Calculated properties

Q: What does PBEsol+DMFT give for B2 TaRu in Pm-3m (at 3 GPa)?
A: The linear specific heat coefficient γ is 9.546 mJ/(mol K²).

Task: estimate the r²SCAN result for YMg₂ in Pnma.
Answer: hull distance 28 meV per atom, energy of cohesion 2.59 eV per atom, N(EF) 0.67 per eV per atom, band-structure Sommerfeld coefficient γ_band 4.77 mJ/(mol K²) and ρ 2.95 g/cc

Q: What does r²SCAN give for Sc₂GeC in P6₃/mmc?
A: The hull distance is 26 meV per atom, the energy of cohesion is 5.64 eV per atom, the N(EF) is 0.17 per eV per atom, the band-structure Sommerfeld coefficient γ_band is 1.60 mJ/(mol K²) and the ρ is 4.35 g/cc.

Q: What does r2SCAN+rVV10 give for laitakarite (Bi4Se3) in R-3m?
A: The hull distance is 5 meV per atom, the energy of cohesion is 2.92 eV per atom, the N(EF) is 0.04 per eV per atom, the band-structure Sommerfeld coefficient γ_band is 0.77 mJ/(mol K²), the ρ is 8.30 g/cc and the SOC-corrected formation energy is -0.256 eV per atom.

Q: What does r²SCAN give for Zr3AuP in Cmcm?
A: The hull distance is 57 meV per atom, the energy of cohesion is 5.67 eV per atom, the N(EF) is 0.82 per eV per atom, the band-structure Sommerfeld coefficient γ_band is 9.65 mJ/(mol K²), the ρ is 8.08 g/cc and the SOC-corrected formation energy is -0.921 eV per atom.

Task: estimate the PBEsol+DMFT result for ZrVSi in P4/nmm.
Answer: linear specific heat coefficient γ 3.924 mJ/(mol K²)

Q: What does r2SCAN+rVV10 give for ZnS₂O₆·6H₂O in P1̄?
A: The heat capacity at constant volume (50 K) is 81 J/(mol K), the heat capacity at constant volume (100 K) is 162 J/(mol K), the heat capacity at constant volume (200 K) is 284 J/(mol K), the heat capacity at constant volume (298 K) is 364 J/(mol K), the heat capacity at constant volume (600 K) is 481 J/(mol K) and the heat capacity at constant volume (1000 K) is 545 J/(mol K).

Q: What does r2SCAN+rVV10 give for amorphous Si52La35Al13 oxide (remark: a learned potential made the glass)?
A: The phonon entropy Sph (T = 300 K) is 2.15 k_B per atom and the zero-point vibrational energy (ZPVE) is 85.5 meV per atom.

In experiments on unstrained NbCo2 (MgCu2 type, Fd-3m), the Sommerfeld coefficient is 18.9 mJ/(mol K²).
Q: What does PBEsol+DMFT give for NbCo₂ in P6₃/mmc (-4.5% (101̄0) biaxial strain)?
A: The linear specific heat coefficient γ is 18.255 mJ/(mol K²).

Q: What does r²SCAN give for Sr2Rh in Pnma?
A: The hull distance is 64 meV per atom, the energy of cohesion is 3.15 eV per atom, the N(EF) is 0.59 per eV per atom, the band-structure Sommerfeld coefficient γ_band is 4.20 mJ/(mol K²) and the ρ is 5.12 g/cc.

Q: What does r²SCAN give for Y₂Ru₅InB₂ in P4/mbm?
A: The hull distance is 21 meV per atom, the energy of cohesion is 5.88 eV per atom, the N(EF) is 0.84 per eV per atom, the band-structure Sommerfeld coefficient γ_band is 19.9 mJ/(mol K²) and the ρ is 9.24 g/cc.

Task: estimate the r²SCAN result for LaY₂Mg₃Ir₂Pt in Amm2.
Answer: hull distance 1 meV per atom, energy of cohesion 4.93 eV per atom, N(EF) 0.50 per eV per atom, band-structure Sommerfeld coefficient γ_band 10.62 mJ/(mol K²), ρ 8.39 g/cc and SOC-corrected formation energy -0.773 eV per atom

Q: What does r²SCAN give for Pd5Pt5Zn2 in C2/m?
A: The hull distance is 23 meV per atom, the energy of cohesion is 4.57 eV per atom, the N(EF) is 0.92 per eV per atom, the band-structure Sommerfeld coefficient γ_band is 25.9 mJ/(mol K²), the ρ is 15.33 g/cc and the SOC-corrected formation energy is -0.240 eV per atom.

Q: What does r2SCAN+rVV10 give for Cs₂AgMnSe₄ in Fddd?
A: The hull distance is 103 meV per atom, the energy of cohesion is 3.19 eV per atom, the N(EF) is 0.09 per eV per atom, the band-structure Sommerfeld coefficient γ_band is 1.68 mJ/(mol K²) and the ρ is 4.83 g/cc.

Experiment gives NbC (B1, Fm-3m) a cohesive energy of 1570 kJ/mol. Experiment gives NbC (Fm-3m) a Sommerfeld coefficient of 3 mJ/(mol K²) (from the normal state's heat capacity, on a pressed powder). Experiment gives NbC (face-centred cubic, Fm-3m) a density of 7.8 g/cm³.
Task: estimate the r²SCAN result for NbC (niobium monocarbide) in P6₃/mmc.
Answer: hull distance 24 meV per atom, energy of cohesion 7.64 eV per atom, N(EF) 0.37 per eV per atom, band-structure Sommerfeld coefficient γ_band 1.74 mJ/(mol K²) and ρ 7.75 g/cc

Task: estimate the r²SCAN result for TiFeP in Pnma.
Answer: heat capacity at constant volume (50 K) 6.9 J/(mol K), heat capacity at constant volume (100 K) 28.8 J/(mol K), heat capacity at constant volume (200 K) 55.2 J/(mol K), heat capacity at constant volume (298 K) 64.8 J/(mol K), heat capacity at constant volume (600 K) 72.0 J/(mol K) and heat capacity at constant volume (1000 K) 73.8 J/(mol K)

Q: What does PBEsol+DMFT give for Co₂NiAl₅ in R3̄m?
A: The linear specific heat coefficient γ is 53.496 mJ/(mol K²).

Task: estimate the r²SCAN result for ZrPd6Au5 in Cmmm.
Answer: hull distance 0.0 meV per atom, energy of cohesion 4.33 eV per atom, N(EF) 0.34 per eV per atom, band-structure Sommerfeld coefficient γ_band 9.7 mJ/(mol K²), ρ 14.51 g/cc and SOC-corrected formation energy -0.387 eV per atom

Task: estimate the r2SCAN+rVV10 result for CrH₁₆C₈O₂Br₂ in P1̄.
Answer: vibrational entropy at 50 K 46 J/(mol K), vibrational entropy at 100 K 125 J/(mol K), vibrational entropy at 200 K 246 J/(mol K), vibrational entropy at 298 K 336 J/(mol K), vibrational entropy at 600 K 574 J/(mol K) and vibrational entropy at 1000 K 821 J/(mol K)

Task: estimate the PBEsol+DMFT result for CoAuSn₆ in R3̄.
Answer: linear specific heat coefficient γ 10.448 mJ/(mol K²)

Task: estimate the r²SCAN result for Mg₄IrGe in C2/c.
Answer: hull distance 146 meV per atom, energy of cohesion 3.22 eV per atom, N(EF) 0.54 per eV per atom, band-structure Sommerfeld coefficient γ_band 7.62 mJ/(mol K²), ρ 4.87 g/cc and SOC-corrected formation energy -0.243 eV per atom

Task: estimate the r2SCAN, harmonic, at constant volume result for monoclinic double perovskite Sr₂ScNbO₆.
Answer: harmonic heat capacity CV at 298 K (r2SCAN) 201 J/(mol K)

Task: estimate the r2SCAN+rVV10 result for C8H4CuN4NiS4 in P42/mmc.
Answer: hull distance 255 meV per atom, energy of cohesion 5.01 eV per atom, N(EF) 0.10 per eV per atom, band-structure Sommerfeld coefficient γ_band 5.1 mJ/(mol K²) and ρ 1.81 g/cc

Task: estimate the r2SCAN+rVV10 result for amorphous Hf₂₁.₄Zr₉.₂Y₃.₄O₆₆.₁ (remark: a learned potential made the glass).
Answer: phonon entropy Sph (T = 300 K) 2.43 k_B per atom and zero-point vibrational energy (ZPVE) 66.7 meV per atom